First-principles data

* RuMo2Se4 (P-1): r2SCAN+rVV10 crystallographic density Dx 6.81 g/cm³, decomposition energy (negative if stable) -14 meV/atom, E_coh per atom 4.87 eV atom⁻¹
* monoclinic NaV2O4 (No. 15): r2SCAN+U calculated electronic band gap 0.48 eV
* BaGd2ZnO5 (Pnma): DFT (PBEsol) lattice parameter a 12.377 Å, unit-cell parameter b 5.724 Å, lattice parameter c 7.097 Å; vs observed: a = 12.494, b = 5.774, c = 7.157 Å (powder X-ray Rietveld refinement, on the paper's own axes)
* YCrSnO6 (Cc): r2SCAN+U hole effective mass along b 2.2 m0, hole effective mass at 21° from the a axis 3.5 m0, hole mass 7° off [101] 7.6 m0
* monoclinic Y3S5 (No. 14): r2SCAN+rVV10 atomic volume 21.4 Å^3/atom
* Fe3GaB (C2/m): DFT (r2SCAN) net magnetic moment μ 0.00 μ_B/atom
* tetragonal AgGaGe2P4 (No. 82): hybrid DFT (HSE06) calculated smallest valence-to-conduction band separation at the same k-point 1.22 eV, calculated band gap including spin-orbit coupling 1.16 eV
* In2(HPO3)3 (P63/m): DFT (r2SCAN) bulk modulus B 20 GPa